First-principles data

hybrid DFT (HSE06) predicts that actinium oxybromide (P4/nmm, no. 129) has a theoretical band gap of 5.46 eV. hybrid DFT (HSE06) predicts that MoRh2Co (Pmm2, no. 25) has a theoretical band gap of 0.00 eV. hybrid DFT (HSE06) gives MgAu8In2 (Immm, no. 71) a theoretical band gap of 0.00 eV. rVV10 predicts that C6H7NO3 (P2_1/m, no. 11) has a theoretical band gap of 3.05 eV. hybrid DFT (HSE06) gives CaIn2CrF6 (Pmmn, no. 59) a theoretical band gap of 3.10 eV. hybrid DFT (HSE06) predicts that Al2CrO6 (P42/mnm) has a theoretical band gap of 0.00 eV. DD-r2SCANH gives cotunnite (PbCl2) (Pnma) (at 8 GPa) a theoretical band gap of 4.96 eV. In the lab, PbCl2 (orthorhombic, Pnma) at ambient pressure shows a band gap of 4.86 eV (5 K, from n=1 and n=2 excitons, assumed hydrogenic, exciton series). hybrid DFT (HSE06) gives Ni6Al5Ge (Cmmm, no. 65) a theoretical band gap of 0.00 eV. hybrid DFT (HSE06) predicts that VMnIrGa (I-4m2, no. 119) has a theoretical band gap of 0.00 eV. MS-PBEl gives Sc6S2Se2Te5 (C2/m, no. 12) (P = 1.5 GPa) a theoretical band gap of 0.59 eV. hybrid DFT (HSE06) gives SrCaFeN2 (C2/m, no. 12) (ε_[100] = -2.25%, uniaxial) a theoretical band gap of 2.04 eV. rev-vdW-DF2 predicts that CoWS2Se2 (P-3m1, no. 164) has a theoretical band gap of 0.00 eV. GAM predicts that CaCdAsH (P6_3mc, no. 186) (ε_[11-20] = +0.5%, uniaxial) has a theoretical band gap of 1.06 eV. hybrid DFT (HSE06) predicts that K3Zn7InSn6Sb10 (R3c, no. 161) has a theoretical band gap of 0.44 eV. hybrid DFT (HSE06) predicts that sodium metavanadate (Cc, no. 9) has a theoretical band gap of 3.13 eV. In experiments on NaVO3 (C2/c), the band gap is 3.1 eV (powder, 295 K, diffuse reflectance). GW (G0W0 from HSE06) gives barium orthotitanate (I4/mmm, no. 139) a theoretical band gap of 3.97 eV. r2SCAN+U gives CaCo6O12 (C2/c, no. 15) a theoretical band gap of 1.16 eV. hybrid DFT (HSE06) predicts that Fe4(PO4)3(OH)3 (C2/c) has a theoretical band gap of 3.68 eV. DFT (r2SCAN) gives Ba2Au4SnGe3 (P-4m2) a theoretical band gap of 0.00 eV. r2SCAN+rVV10 predicts that CuInSe2 (P4/m) has a theoretical band gap of 0.38 eV. Experiment gives CuInSe2 (phase not stated) a band gap of 1.04 eV (direct, p-type). DD-r2SCANH predicts that LaO2 (C2/m, no. 12) has a theoretical band gap of 6.24 eV. hybrid DFT (HSE06) predicts that SrPbSn2Se4 (P2/m, no. 10) has a theoretical band gap of 0.54 eV. DFT (PBEsol) gives Hf3MoRu2(110) surface (P4/mmm, no. 123) (slab thickness = 9.1 Å) a theoretical band gap of 0.00 eV. optPBE-vdW gives Ca2Al3Ga5 (Amm2, no. 38) ((010) biaxial strain, ε = +3%) a theoretical band gap of 0.00 eV.